DFT results

formula & symmetry & case & theory & atomic volume [Å³ per atom] & experimental value \\
\hline
potassium tetrabromopalladate(II) & P4/mmm, #123 & - & r2SCAN+rVV10 & 32.6 & volume = 33.79 Å³/atom (diffraction) \\
RbAg2PO4 & I-42m, #121 & - & r2SCAN meta-GGA & 14.9 & - \\
Hg3TeSe2 & Cmc2_1, #36 & -1% uniaxial strain along [001] & PET-OMat-S (machine-learned potential) & 32.6 & - \\
MoMnIr6 & P4/mmm, #123 & - & r2SCAN meta-GGA & 14.2 & - \\
MgNiO2 & Pmmm, #47 & -1.5% uniaxial strain along [001] & DFT (PBEsol) & 8.9 & - \\
Na3DyTm2S6 & C2/m, #12 & - & r2SCAN meta-GGA & 22.1 & - \\
Pb2Nb2O7 & Cmc2_1, #36 & - & HSE06 hybrid DFT & 14.3 & - \\
BaGaF5 & P2_12_12_1, #19 & - & r2SCAN meta-GGA & 13.9 & volume = 14.02 Å³/atom (diffraction) \\
SrCa3Pd4 & P4/mmm, #123 & - & MACE-MPA-0 (machine-learned potential) & 22.9 & - \\
SrCuN & P4/mmm, #123 & - & r2SCAN+rVV10 & 17.5 & SrCuN (Pnma): volume = 17.92 Å³/atom (diffraction) \\
Be2Si2P3As & C2 & - & DFT-LDA & 16.8 & - \\
Zr2AuZn & P4/mmm, #123 & - & DFT-LDA & 17.9 & - \\
GdTlS2 & R-3m, #166 & - & r2SCAN meta-GGA & 26.8 & - \\
RbBiS2 & R3m, #160 & - & optB88-vdW & 29.5 & - \\
Cs2Ra2O3 & P2_1/c, #14 & - & r2SCAN+rVV10 & 28.6 & - \\
C4H8N2O3 & P2_1, #4 & at 3 GPa & r2SCAN+D3(BJ) & 7.1 & C4H8N2O3 (P21) at ambient pressure: volume = 8.03 Å³/atom (90 K, diffraction) \\